DFT results

Crystal  Symmetry  System  Theory  Remark  Mean atomic volume [Å3/atom]  measured
GaInTe2  No. 156  -  rev-vdW-DF2  -  33.3  -
AlAg3Sc4  No. 166  -  r2SCAN meta-GGA  -  19.9  -
WYbEu2O6  No. 12  -  r2SCAN+U  -  13.7  -
Ca(HSeO4)2·H2O  P21/c  -  r2SCAN+rVV10  -  10.8  -
KCuAl2Cl8  R-3  -  r2SCAN+rVV10  -  23.9  -
NbZrHf2N4  No. 47  -  SevenNet-l3i5 (machine-learned potential)  -  11.7  -
PdCoLa2O6  No. 14  -  r2SCAN+U  -  12.4  -
Sc3InN4  Pm-3m  -1% biaxial strain in the (001) plane  DFT (PBEsol)  -  11.4  -
chalcopyrite BeSiN2  I-42d  -  r2SCANh  -  8.3  BeSiN2 (Pna21): volume 8.36 Å³/atom (diffraction)
ZnHg2MgTe4  No. 115  uniaxially strained by +0.5% along [001]  HSE06 hybrid DFT  -  33.3  -
PbGe3SSe3  No. 8  uniaxially strained by -0.75% along [010]  r2SCAN meta-GGA  -  24.8  -
Mn2K3Cl2F5  No. 139  -  r2SCAN+U  -  18.0  -
TaMoWC3  No. 174  -  vdW-DF3-opt2  -  10.7  -
CdMg3Se2Te2  R3m  -  r2SCAN meta-GGA  -  30.4  -
Ba3BiB3O9  No. 148  -  r2SCAN meta-GGA  -  14.7  -
β-lithium nitride  -  -  HSE06 hybrid DFT  -  8.3  Li3N (P6/mmm): volume 11.36 Å³/atom (diffraction)
Ga2Mn2Y  No. 139  -  r2SCAN meta-GGA  not the ground state  18.7  -
Li4NiPtSe4  Cm  -  DFT (PBEsol)  -  17.6  -
cubic K3ScF6  Fm-3m  -  WC  -  17.9  -
AgNiSr2Si6  No. 38  -  r2SCAN meta-GGA  -  18.4  -
In5As3PSb  No. 1  -  MACE-MPA-0 (machine-learned potential)  -  30.1  -
CuOsO3  R-3c  -  HSE06 hybrid DFT  -  10.3  -
CdPb4Se5  No. 139  -  MACE-MPA-0 (machine-learned potential)  -  29.0  -
Bi2In2Ca  No. 63  -  r2SCAN+rVV10  -  28.9  -